First-principles data

Zr2NbAu (space group P42/mmc, no. 131) by DFT (r2SCAN) => volume per atom 20 A^3/atom
hexagonal VB2 by DFT (PBEsol) => volume per atom 8 A^3/atom [experiment: volume = 7.93 Å³/atom (295 K, diffraction)]
ScCrF5 (space group C2/c), double counting: following, kelvin: 600 by PBEsol+DMFT at 600 K => magnetic-ion share of the DMFT DOS at the gap edge where that share is smaller (0 if gapless or if a wide band sets the gap) 1 %
MoSSe (space group P3m1, no. 156), freestanding sheet, 4 layers by PBE+D3(BJ) => mean nearest-neighbor separation 2.445 angstrom, thickness between the outermost atoms 21.98 angstrom, average layer-to-layer distance 6.265 angstrom
C15 ZrW2 by EAM (force field) => lowest zone-center optical phonon frequency (negative if imaginary) 87.38 1/cm
LiWF6 (space group P-1, no. 2) by r²SCAN+U => formation enthalpy -2.9 eV/atom [experiment: LiWF6 (R-3): formation enthalpy = -2219 kJ/mol, or -2.875 eV/atom (single crystal)]
NpGa6 (space group P4/nbm) by the Hubbard-I limit (on PBEsol, with multiplets scaled as the lanthanides' are) => valence of the f ion in the Hubbard-I limit 3, energy to transfer an electron from the valence band to the f shell (Hubbard-I) 3.2 eV
NaO3Br (space group R3m, no. 160) by DFT (PBEsol) => reciprocal of the direction-averaged inverse hole effective mass 0.921 m₀
calcite CaCO3 (space group R-3c), +1.5% uniaxial strain along [0001] by PET-OMAD-S (machine-learned potential) => volume per atom 12 A^3/atom [experiment: unstrained CaCO3 (R-3c): volume = 12.22 Å³/atom (diffraction)]
AlBPSb (space group P3m1, no. 156), at 12 GPa by DFT (PBEsol) => lowest zone-center optical phonon frequency (negative if imaginary) 59.07 1/cm, directionally averaged lattice thermal conductivity κL at 300 K 57.81 W/m-K, phonon thermal conductivity perpendicular to the c-axis at 300 K 69.37 W/m-K, κL,c(300 K) 34.70 W/m-K, direction-averaged lattice contribution to the thermal conductivity at 300 K with every element isotopically pure 59.54 W/m-K
4H-PbI2 (space group P63mc, no. 186) by Pollmann-Büttner model on r²SCAN+rVV10, with the ions' screening => direct excitonic binding energy corrected for screening by lattice polarization 0.0586 eV, direct exciton radius including ionic screening 12.1 angstrom
α-HIO3 by r²SCAN+D4 => formation enthalpy -0.5 eV/atom [experiment: formation enthalpy = -230.1 kJ/mol, or -0.477 eV/atom (single crystal, 298 K)]
NiMo2O6 (space group P42/mnm), j: 0.2, double counting: following, kelvin: 600 by PBEsol+DMFT at 600 K with J = 0.2 eV => magnetic-ion share of the DMFT DOS at the gap edge where that share is smaller (0 if gapless or if a wide band sets the gap) 0.0 %
VCo4Ni3Si4 (space group Pm, no. 6) by WC => near-Fermi-level density of states (DOS, window half-width ≈ 0.4 eV) 0.815 states/eV per atom
LiAlSi3 (space group P3m1, no. 156) by DFT (r2SCAN) => formation enthalpy 0.1 eV/atom
RbZnAlP2 (space group P63mc), temperature: 300 by Boltzmann equation in r²SCAN => average κL at 300 K (BTE, r2SCAN) 5.54 W/m-K, r2SCAN BTE coherent share of κ_lat at 300 K 2 %